Q: What does HSEsol give for zinc blende cadmium telluride [F-43m, no. 216]?
A: The isotropic modulus of rigidity is 15.6 GPa, the polycrystalline Young's modulus E is 41.9 GPa, the Poisson's ratio of a randomly oriented polycrystal is 0.342, the elastic tensor component C11 is 56.8 GPa, the elastic tensor component C12 is 37.8 GPa and the elastic tensor component C13 is 37.8 GPa.
Experiment gives it a shear modulus of 14.2 GPa, a Young's modulus of 37 GPa (zincblende), a Poisson's ratio of 0.4, a C11 of 53.3 GPa (single crystal, 293 K, ultrasonic) and a C12 of 36.5 GPa (zinc blende).

Task: estimate the BEEF-vdW result for face-centered cubic aluminum.
Answer: isotropic modulus of rigidity 33.8 GPa, polycrystalline Young's modulus E 89.5 GPa, Poisson's ratio of a randomly oriented polycrystal 0.321, elastic tensor component C11 123 GPa, elastic tensor component C12 63.8 GPa and elastic tensor component C13 63.8 GPa
In experiments on Al (Fm-3m), the shear modulus is 26.2 GPa (fcc), the Young's modulus is 70 GPa (thin rod), the Poisson's ratio is 0.34, the C11 is 107 GPa (cubic, single crystal, 298 K) and the C12 is 60.4 GPa (at room temperature, on a single crystal).

Task: estimate the LAK result for ZrB12 [Fm-3m].
Answer: isotropic modulus of rigidity 226 GPa, polycrystalline Young's modulus E 517 GPa, Poisson's ratio of a randomly oriented polycrystal 0.141, elastic tensor component C11 465 GPa, elastic tensor component C12 127 GPa and elastic tensor component C13 127 GPa
Experiment gives it a C11 of 443 GPa (low-temperature measurement) and a C12 of 129 GPa (low-temperature measurement).

Q: What does HSE06 give for rock salt lead telluride [Fm-3m, no. 225]?
A: The isotropic modulus of rigidity is 26.9 GPa, the polycrystalline Young's modulus E is 66.5 GPa, the Poisson's ratio of a randomly oriented polycrystal is 0.237, the elastic tensor component C11 is 116 GPa, the elastic tensor component C12 is 5.3 GPa and the elastic tensor component C13 is 5.3 GPa.
Experimentally, PbTe (Fm-3m) has a shear modulus of 22 GPa (cubic, polycrystal, 293 K, isotropic average from single-crystal data), a Young's modulus of 56.9 GPa, a Poisson's ratio of 0.26, a C11 of 104 GPa (rock salt, 300 K) and a C12 of 7.7 GPa (single crystal, 298 K, adiabatic).

Task: estimate the HSEsol result for AlB2-type hafnium diboride.
Answer: isotropic modulus of rigidity 273 GPa, polycrystalline Young's modulus E 613 GPa, Poisson's ratio of a randomly oriented polycrystal 0.122, elastic tensor component C11 658 GPa, elastic tensor component C12 63.4 GPa and elastic tensor component C13 125 GPa
When HfB2 (P6/mmm) is measured, the shear modulus is 228 GPa, the Young's modulus is 500 GPa (298 K) and the Poisson's ratio is 0.12 (AlB2 type).

Q: What does PBE give for cubic trivanadium silicide?
A: The isotropic modulus of rigidity is 50.3 GPa, the polycrystalline Young's modulus E is 139 GPa, the Poisson's ratio of a randomly oriented polycrystal is 0.382, the elastic tensor component C11 is 239 GPa, the elastic tensor component C12 is 175 GPa and the elastic tensor component C13 is 175 GPa.
As measured, it has a Young's modulus of 213 GPa (ultrasonic), a Poisson's ratio of 0.298, a C11 of 233.6 GPa (A15, single crystal, 77 K) and a C12 of 151 GPa (single crystal, 77 K, ultrasonic).

Task: estimate the PBE+D3 result for rock salt rubidium chloride [Fm-3m, no. 225].
Answer: isotropic modulus of rigidity 8.16 GPa, polycrystalline Young's modulus E 21.0 GPa, Poisson's ratio of a randomly oriented polycrystal 0.286, elastic tensor component C11 39.7 GPa, elastic tensor component C12 4.6 GPa and elastic tensor component C13 4.6 GPa
Measurements on RbCl (Fm-3m) find a shear modulus of 7.73 GPa (rock salt, 300 K, Hill average from single-crystal stiffnesses, ultrasonic pulse), a Young's modulus of 19 GPa (polycrystal, 298 K), a Poisson's ratio of 0.298 (NaCl structure, polycrystal, 298 K, Voigt-Reuss-Hill average of single-crystal constants, from single-crystal elastic constants), a C11 of 36.24 GPa (cubic, single crystal, 300 K) and a C12 of 6.12 GPa (cubic, single crystal, 300 K).